Calculated properties

N on the O site in corundum-type Ga2O3 was studied in r2SCAN with HSE06 band edges, where its emission FWHM at 300 K for hole capture in charge state -1 equals 0.63 eV.
Within DFT (r2SCAN), the vanadium chromium boride VCrB4 (space group P6/mmm, No. 191) is found to have a mean-field ordering temperature of 819 K, a Weiss constant θ of 713 K and a spin-wave bandwidth of 296 meV.
Within DFT (r2SCAN), LiCa3Sb2H (space group Pnma, No. 62) is found to have an energy above the hull (EAH) of 4 meV atom⁻¹, a cohesive energy E_c of 3.27 eV atom⁻¹, a calculated density of 3.66 g/cm^3 and a DFT+SOC formation energy of -1.086 eV atom⁻¹.
EuMg5 (space group P6/mmm) was studied in LDA+U+SOC, where its electronic density of states near the Fermi level (within about 0.2 eV) equals 0.573 states/eV per atom, its highest spin magnetic moment among all atomic sites equals 6.745 μ_B and its maximum absolute local orbital moment equals 0.018 μ_B.
PtAg3 (space group Pm-3m) (+2% uniaxial strain along [111]) was studied in HSEsol, where its electronic density of states near the Fermi level (within about 0.2 eV) equals 0.257 states/eV per atom, its mean magnitude of the group velocity on the Fermi surface equals 10.61 10⁵ m/s, its E_strain equals 2.796 meV atom⁻¹ and its axial stress under uniaxial loading (tensile positive) equals 3.059 GPa.
Y2VRu5Si2 (space group P4/mbm) was studied in DFT (r2SCAN), where its absorptive part ε_2 of the interband dielectric function averaged from 800 to 2500 nm equals 22.
Within DFT (r2SCAN), the Ir-Mn-Ga compound Ir2MnGa (space group P4/mmm, No. 123) is found to have a Mn-projected spin moment magnitude from a calculation with spin-orbit coupling of 3.73 μ_B.
alpha′-Ag3In (space group Pm-3m) was studied in DFT (r2SCAN), where its rms vibrational amplitude of silver along a single axis at T = 298 K equals 0.113 angstrom and its rms vibrational amplitude of indium along a single axis at T = 298 K equals 0.106 angstrom.
TaSe2 (space group Fmm2) was studied in r2SCAN+rVV10, where its average QTAIM atomic volume of Ta equals 13.9 Å^3 and its average QTAIM atomic volume of Se equals 27.0 Å^3.
cubic Bi4Si3O12(110) on a SiC(110) (F-43m) substrate was studied in r2SCAN+rVV10 with HSE06 band edges, where its valence band step from SiC to Bi4Si3O12 equals -2.12 eV.
the aluminum titanium tantalum oxide AlTiTaO6 (space group P4_2nm, No. 102) was studied in r2SCAN+U, where its calculated density equals 6.29 g/cm^3 and its E_compound − E_competing phases equals 21 meV atom⁻¹.
Al3O3N (space group R-3m, No. 166) was studied in r2SCAN shifted to the HSE06 gap, where its zero-frequency electronic refractive index equals 1.80, its high-frequency dielectric constant ε_∞ equals 3.22, its refractive index at 589 nm equals 1.81, its long-wavelength birefringence equals 0.016, its 589 nm birefringence equals 0.017 and its Abbe number V_d equals 67.
the manganese thorium selenide MnThSe3 (space group Cmcm, No. 63) was studied in DFT (r2SCAN), where its elastic modulus c11 equals 138 GPa, its elastic modulus c12 equals 40.6 GPa, its elastic modulus c13 equals 56.8 GPa, its elastic modulus c22 equals 84.9 GPa, its elastic modulus c23 equals 53.3 GPa and its elastic modulus c33 equals 140 GPa.
Within DFT (r2SCAN), a random alloy of Al0.969B0.031As (space group F-43m) is found to have a ΔE_mix of 16.9 meV atom⁻¹, a mixing enthalpy interaction parameter of 1.136 eV per shared site, a calculated density of 3.73 g/cm^3 and an excess volume relative to Vegard's law of 0.0 %.
Within DFT (r2SCAN), Na2N2O3·H2O (space group Pbcm, No. 57) is found to have a V/N of 10.1 Å³ per atom.
the Li-Pd-Zn compound Li3Pd3Zn2 (space group R3m, No. 160) was studied in DFT (r2SCAN), where its Pd 4d contribution to N(E_F) in states per eV per Pd atom equals 0.19 and its Zn 3d contribution to N(E_F) in states per eV per Zn atom equals 0.008.
Within DFT (r2SCAN), the Sr-Ir-Zn-Ga compound Sr2Ir4ZnGa3 (space group P-4m2, No. 115) is found to have an iridium 5d occupation number per atom of 8.3, a band center ε_5d − E_F of occupied Ir states of -2.10 eV, a zinc 3d occupation number per atom of 10, a band center ε_3d − E_F of occupied Zn states of -6.93 eV, a gallium 4s occupation number per atom of 1.3 and a band center ε_4s − E_F of occupied Ga states of -6.82 eV.
MoGeO2 (space group R-3m, No. 166) was studied in SevenNet-0 (machine-learned potential) (remark: doubtful: it relaxed to a cell whose proportions differ from the given one's by over 8%), where its lowest optical phonon frequency at Γ (imaginary shown as negative) equals 64.39 cm⁻¹.
Ag2AuAsS4 (space group I-4, No. 82) was studied in r2SCAN shifted to the HSE06 gap, where its theoretical absorption onset energy minus bandgap equals 0.02 eV, its direct absorption edge (α = 10 μm⁻¹) equals 1.77 eV, its direct-transition absorption coefficient α(589 nm) equals 27 per μm and its ideal PCE at 0.5 μm absorber thickness (direct transitions only) equals 29.2 %.
Within r2SCAN+rVV10, SrGePN3 (space group Pna21) is found to have a net spin moment of 0.00 Bohr magnetons per atom.
The (02-21) face of Cr-Ga compound CrGa (space group R-3m, No. 166) (Ga termination above 2 Cr) was studied in DFT (r2SCAN), where its E_vac − E_F equals 4.32 eV.
Within DFT (r2SCAN), Na5HF4 (space group R-3m, No. 166) is found to have a minimum sodium–fluorine bond distance d_min of 2.30 angstrom and a minimum sodium–hydrogen bond distance d_min of 2.35 angstrom.
the lanthanum manganese carbide LaMn2C3 (space group Cmcm, No. 63) was studied in DFT (r2SCAN), where its electric field gradient (EFG) V_zz at lanthanum nuclei equals 6.59 ×10²¹ V/m², its (V_xx − V_yy)/V_zz at the La site equals 0.97, its magnitude of the La quadrupole coupling constant equals 32.8 MHz, its highest pure quadrupole resonance frequency of lanthanum equals 6.32 MHz, its electric field gradient (EFG) V_zz at manganese nuclei equals 8.37 ×10²¹ V/m² and its (V_xx − V_yy)/V_zz at the Mn site equals 0.05.
Within isotropic Eliashberg theory in r2SCAN, Sc3CO2 (space group Immm, No. 71) is found to have a superconducting transition temperature from isotropic Eliashberg theory of 0.0 K.
Co2Se3S (space group C2/m) was studied in r2SCAN+rVV10, where its theoretical band gap equals 0.00 eV.
Within DFT-PBEsol, VMoP2 (space group P-6m2) is found to have a V/N of 13.5 Å³ per atom.
the Sc-Zr-Rh compound ScZr2Rh (space group I4/mmm, No. 139) was studied in DFT (r2SCAN), where its imaginary part of the interband dielectric function at 3 eV equals 12 and its imaginary part of the interband dielectric function at 5 eV equals 10.
the Fe-Co-Al compound Fe3Co4Al (space group R-3m, No. 166) was studied in DFT (r2SCAN), where its max. atomic moment equals 3.07 μ_B, its saturation magnetic polarisation J_s equals 1.91 T, its abs(P(E_F)) equals 89 % and its energy by which FM order is favored over the best competing order equals 101 meV per magnetic atom.
HgAs2O6 (space group P-31m, No. 162) was studied in DFT (r2SCAN), where its V/N equals 11.5 Å³ per atom. Measurements on it find a volume of 11.28 Å³/atom (293 K, diffraction).
the potassium nickel hydride K2NiH5 (space group P4/mmm, No. 123) was studied in DFT (r2SCAN), where its weight fraction released as H2 in the first step equals 2.13 %.
Within DFT (r2SCAN), the lithium calcium fluoride Li2Ca5F12 (space group C2/m, No. 12) is found to have a heat of formation of -3.95 eV atom⁻¹.
Sr5Ga2 (space group C2/c) was studied in r2SCAN+SOC (remark: doubtful: it includes the strain energy of another functional's geometry), where its heat of formation equals -0.28 eV atom⁻¹.